Computed values

Crystal, Symmetry, System, Theory, Volume [Å³ per atom], lab value
ThAuSi, I4_1md, -, r²SCAN, 22, ThAuSi (P-6m2): volume 21.81 Å³/atom (diffraction)
AlB2-type NbB2, P6/mmm, -, r²SCAN, 9, -
CsWO3F, Cm, -, PBE0, 17, -
NaMg2InTe4, I-42m, -, r2SCAN+rVV10, 35, -
RbBaIrH6, F-43m, -, GGA-PBEsol, 15, -
LiCaC2N, C2/m, no spin, r²SCAN, 13, -
ScInAlN3, P3m1, +2% uniaxial strain along [0001], GGA-PBEsol, 11, -
KBa4Ta3S12, P1, -, r2SCAN+rVV10, 31, -
ordered AlAs0.5P0.5, P-4m2, -, DFT-LDA, 21, -
Sr2YInTe4, C2/m, -, r²SCAN, 36, -
RhGa3, Cmcm, -, r2SCAN+D4, 15, RhGa3 (Cmc21): volume 15.56 Å³/atom (diffraction)
La3Cu2Si4, P-62m, -, r2SCAN+rVV10, 21, -